First-principles data

Compound	Space group	System	Theory	Remark	Result	observed
CaF2·5H2O	P1	-	DFT-r2SCAN	-	net magnetic moment 0.00 μB per atom	-
RuSi4P4	P1	-	an optimally tuned hybrid with spin-orbit coupling	-	calculated band gap 1.84 eV	optical gap 1.9 eV (at an unstated temperature, by diffuse reflectance)
Ba2NiRhN2	Pmmm	-	DFT-r2SCAN	-	volume 19.5 Å³ per atom	-
TaRhCo2	P4/mmm	-	MACE-MPA-0 (machine-learned potential)	-	shear modulus (Hill average) 132.9 GPa; Young's modulus (Hill average) 341.8 GPa; elastic constant C11 410.6 GPa; elastic constant C12 216.2 GPa; elastic constant C13 193.8 GPa; elastic constant C33 373.9 GPa	-
C54 titanium disilicide	-	+0.75% axial strain in the [010] direction	DFT-PBEsol	-	electron-phonon coupling constant λ 0.278; electrons' mean free path at 300 K 12.06 nm	-
LiCuFeF6	Pc	-	DFT-r2SCAN	the magnetic order is undecided	net magnetic moment 0.44 μB per atom	-
SrCaHg2	Fm-3m	-	DFT-r2SCAN	-	least plasma energy over polarisations 5.70 eV; share of sunlight that a flat surface absorbs 27 %; plasmonic quality −ε1/ε2 at 800 nm 1.29; reflectance at 800 nm 75 %; transmittance of daylight through a film 10 nm thick 50 %; contrast of the reflectance between polarisations at 800 nm 0 points	-
rock-salt ZrC	Fm-3m	-	DFT-PBE	-	volume 13.1 Å³ per atom	volume 12.98 Å³/atom (298 K, diffraction)
BaPd2Pb2	P4/nmm	wavelength: 532, thickness: 10	DFT-PBEsol	-	least plasma energy over polarisations 3.05 eV; reflectance at 532 nm 48 %; plasmonic quality −ε1/ε2 at 532 nm 0.44; lightness L* 78; redness a* 5; yellowness b* 18	-
TiBeAs	P4/nmm	-	r2SCAN+rVV10	-	density 5.41 g/cm³; energy above competing phases 284 meV/atom; cohesive energy 4.40 eV/atom; states at Fermi level 0.54 per eV per atom	-
NbVO4	P2_12_12_1	-	r2SCAN+rVV10	-	density 5.07 g/cm³; energy above competing phases 40 meV/atom; cohesive energy 6.67 eV/atom	-
ordered Mg0.5Zn0.5O	-	slab model of the (11-20) surface, slab thickness ca. 8 Å, Miller indices {110} in the underlying cubic lattice, Sn substitution at the outermost Zn positions	DFT-PBEsol	-	ionization potential 5.12 eV	-